* WInO4 [Cmmm], +1% uniaxial strain along [010]: AM05 density of electronic states g(E) within roughly 0.2 eV on either side of the Fermi level 0.214 states/eV per atom
* Ti4SnBiN2 [P-6m2]: r²SCAN elastic stiffness constant C11 243 GPa, elastic stiffness constant C12 124 GPa, elastic stiffness constant C13 75.7 GPa, elastic stiffness constant C33 232 GPa, elastic stiffness constant C44 69.4 GPa
* ScPd2Zn9 [R-3m]: r²SCAN ωp 3.39 eV, Fermi-surface rms average of vF 4.87 ×10⁵ m/s, bulk resistivity × electron mean free path 22.5 ×10⁻¹⁶ Ω m², ħω_p,min 2.61 eV, ħω_p (max) 3.72 eV, ρ0λ along the best axis 18.9 ×10⁻¹⁶ Ω m²
* Ca2AcRuO6 [Pc]: r²SCAN mean atomic volume 13.6 Å^3/atom
* Cd (0001)/HfO2 (210) (polar orthorhombic hafnia structure) stack: r²SCAN+rVV10 vertical distance across the interface 2.30 Å
* FeAuZn [P4/nmm]: r²SCAN magnetization M 0.00 Bohr magnetons per atom
* (11-20)-oriented InGa2N2As surface [P3m1], 5.3 Å film: r²SCAN surface ionization potential 5.12 eV
* LaZn4In [Cmmm]: r²SCAN D_calc 7.344 g/cm^3, average nearest-neighbour interatomic distance 2.730 Å, lattice parameter along the a axis 5.376 Å, cell parameter along the b axis 10.16 Å, c 4.267 Å, average distance from the Zn site to its first coordination shell 2.804 Å
* Cr4AlC2P [P-6m2]: r²SCAN mean Bader basin volume V_Bader of Cr 9.8 Å³, mean Bader basin volume V_Bader of Al 14.8 Å³, mean Bader basin volume V_Bader of C 10.0 Å³, mean Bader basin volume V_Bader of P 15.3 Å³
* YAgSnSe3 [Cmcm]: r²SCAN (remark: has imaginary modes) ε_inf 11.3, index of refraction (n) 3.36, birefringence δ 0.348, normal-incidence reflectivity from ε∞ 0.293, electronic polarizability 27.7 Å³ per formula unit, highest infrared-active longitudinal optical mode frequency 214 cm⁻¹
* (010)-oriented Sc(SeO3)Cl surface [Pnma]: band alignment in G0W0 (on r²SCAN's bands) E_vac − E_VBM (G0W0, lowest-energy surface) 9.27 eV, G0W0 electron affinity of the most stable surface 2.65 eV
* LaTlSe2 [R-3m]: PBEsol+U harmonic mean of the directional hole effective masses 0.315 m_0
* IrP2 [P21/c]: r²SCAN lattice thermal conductivity along the a axis at 300 K from the Boltzmann transport equation with r2SCAN 49.60 W/m-K, κph(300 K) parallel to b from the Peierls–Boltzmann equation at the r²SCAN level 54.70 W/m-K, c-axis κ_lat at 300 K from first-principles Boltzmann transport (r²SCAN) 55.68 W/m-K, MFP below which phonons contribute 50% of κ_lat at 300 K (r²SCAN, BTE) 301.1 nm, r2SCAN-BTE orientationally averaged lattice thermal conductivity at 300 K in the isotopically pure limit 53.90 W/m-K, fractional four-phonon contribution to the inverse lifetime of heat-carrying phonons at 300 K from Boltzmann transport theory at the r2SCAN level 1.4 %
* InAl(BO3)2 [R-3]: r²SCAN avg. on-site spring constant k of In 254 N/m, avg. on-site spring constant k of Al 295 N/m, avg. on-site spring constant k of B 638 N/m, avg. on-site spring constant k of O 366 N/m
* Ga3O3(AsO4) [R3m]: HSE06 calculated smallest valence-to-conduction band separation at the same k-point 4.73 eV, calculated Eg (with SOC) 4.64 eV
* SrCa2SbN [P4/mmm], n-type conduction: HSE06 + spin-orbit coupling S at carrier concentration 1e+18 cm⁻³ and T = 900 K -516 uV/K, S at carrier concentration 1e+19 cm⁻³ and T = 900 K -354 uV/K, S at carrier concentration 1e+20 cm⁻³ and T = 900 K -173 uV/K
* NbAl10 [Fd-3m]: r²SCAN mean Bader basin volume V_Bader of Nb 25.6 Å³, mean Bader basin volume V_Bader of Al 16.9 Å³
* C16H12BF4FeNO2 [P-1]: r²SCAN+rVV10 me* (DOS) 13 m_0, Nc at 300 K 1.2e+21 cm^-3, E_CB2 − E_CB1 0.16 eV, hole effective mass 18 m_0, hole density-of-states effective mass 8.9 m_0, hole effective density of states (Nv) at 300 K 6.6e+20 cm^-3
* ZnTiGeO5 [C2/c]: MACE-MPA-0 (machine-learned potential) formation energy -2.24 eV per atom
* CsCl-type PrMg (111)/rhombohedral Bi2Se3 (0001): r²SCAN+rVV10 minimum interfacial distance 2.55 Å, interface dipole -2.62 eV
* Ag2ZnSiO4 [I-4], neutral Zn vacancy, Zn-rich: r²SCAN formation energy before relaxation 6.45 eV, ΔM_net 2 Bohr magnetons
* La12Sc8Al11BO48 [I-4]: an estimate of Ce³⁺'s light (r²SCAN+U ΔSCF and a learned potential's force constants, scaled to measurement) est. Ce(III) 5d-to-4f transition energy in emission 1.77 eV
* Fe4Ni7Pt [P-1]: r²SCAN calculated Eg (with SOC) 0.00 eV
* C26H36N2O2 [P-1]: r²SCAN+rVV10 mean Bader basin volume V_Bader of C 9.0 Å³, mean Bader basin volume V_Bader of H 6.3 Å³, mean Bader basin volume V_Bader of O 16.1 Å³, mean Bader basin volume V_Bader of N 9.5 Å³